DFT results

With PBEsol, harmonic, at constant volume, we obtain for Ni4BP (No. 174) a harmonic lattice specific heat at 298 K computed with the PBEsol functional of 127.8 J/(mol K).

With a learned potential, quasi-harmonic to first order, at constant pressure, on a structure that the potential relaxed and DFT didn't, we obtain for VNiP (Pnma) a molar heat capacity C_p at 300 K using a machine-learning force field of 65.7 J/(mol K).

In experiments on Ir (Fm-3m), the linear thermal expansion coefficient is 6.4 10⁻⁶/K (298 K, CRC Handbook value), the Grüneisen parameter is 2.39, the heat capacity is 25 J/(mol K) (fcc, 298 K) and the standard entropy is 8.5 cal/(mol K) (298 K). Calculations on Ir with DFT (PBE) yield a directionally averaged linear coefficient of thermal expansion (CTE) at 300 K of 6.765 ×10⁻⁶ K⁻¹, a Grüneisen constant γ at 300 K of 2.524, a C_P(T = 300 K) of 25.07 J/(mol K) and an entropy at 298.15 K of 36.41 J/(mol K).

Calculations on antiperovskite Sc3InC with DFT (PBEsol) yield a frequency of the lowest Γ-point optical mode (negative values denote imaginary frequencies) of 140.6 cm-1, a directionally averaged linear coefficient of thermal expansion (CTE) at 300 K of 7.958 ×10⁻⁶ K⁻¹, a Grüneisen constant γ at 300 K of 1.270, a C_P(T = 300 K) of 110.25 J/(mol K) and an entropy at 298.15 K of 131.00 J/(mol K).